Simulation summary

1. BaMgAu [P-62m], ε_[11-20] = +1.5%, uniaxial: r²SCAN (remark: doubtful: the cells may differ in a second way, such as a distortion that only some of them made, so their differences needn't come from the stated change) DOS within ~0.2 eV of EF 0.705 states/eV per atom
2. Sc3GaO [Pm-3m]: LDA+U+SOC DOS within ~0.2 eV of EF 0.599 states/eV per atom
3. Ta4N5 [I4/m], biaxially strained by -3% in the (100) plane: WC DOS within ~0.2 eV of EF 0.184 states/eV per atom
4. dinickel germanide [P63/mmc], ε_[11-20] = +1.6%, uniaxial: HSE06 DOS within ~0.2 eV of EF 0.362 states/eV per atom
5. AgTaSe3 [Cmcm]: TPSS DOS within ~0.2 eV of EF 0.068 states/eV per atom
6. B20 MnSi [P213]: vdW-DF-C09 DOS within ~0.2 eV of EF 0.713 states/eV per atom, spin polarization around the Fermi energy -40.77 %, max. atomic spin moment ms 1.017 μB [experiment: ordered moment 0.4 μB (for Mn, roughly, in the limit of 0 K)]
7. NbAu2 [P6/mmm], (10-10) surface plane, thickness t = 8.0 Å: HSE06 DOS within ~0.2 eV of EF 0.550 states/eV per atom
8. MgZnSiAl2 [I4mm]: PBEsol DOS within ~0.2 eV of EF 0.318 states/eV per atom
9. Pd6NiBi [P4/mmm], uniaxially strained by +2% along [001], zero transverse strain: r²SCAN DOS within ~0.2 eV of EF 1.015 states/eV per atom, spin polarization around the Fermi energy -52.33 %, max. atomic spin moment ms 1.193 μB
10. IrRu5 [Cmmm], biaxially strained by -3% in the (001) plane: TM DOS within ~0.2 eV of EF 0.966 states/eV per atom
11. Fe2Ga [P-3m1]: WC DOS within ~0.2 eV of EF 0.533 states/eV per atom, average Fermi velocity 4.803 10⁵ m/s, spin polarization around the Fermi energy -27.87 %, max. atomic spin moment ms 2.299 μB
12. Li4RuO4 [I4/m]: PBEsol DOS within ~0.2 eV of EF 0.327 states/eV per atom, spin polarization around the Fermi energy 83.56 %, G_Hill 29.19 GPa, modulus of elasticity (Hill average) 77.64 GPa, elastic modulus C11 124.2 GPa, elastic modulus C12 64.69 GPa
13. Mg6Rh2Pt [P-3m1], +2% biaxial strain in the (0001) plane: WC+SOC DOS within ~0.2 eV of EF 0.308 states/eV per atom
14. Ti5Al2C3 [R-3m]: PBEsol (remark: doubtful) DOS within ~0.2 eV of EF 0.310 states/eV per atom
15. Ta2NbP3, (10-10)-oriented film, ~10 Å thick ({11-20} of the parent hexagonal lattice), outermost Ta replaced by W: optB88-vdW DOS within ~0.2 eV of EF 0.613 states/eV per atom
16. Au2CuSn [P4/mmm]: LDA DOS within ~0.2 eV of EF 0.305 states/eV per atom, average Fermi velocity 10.32 10⁵ m/s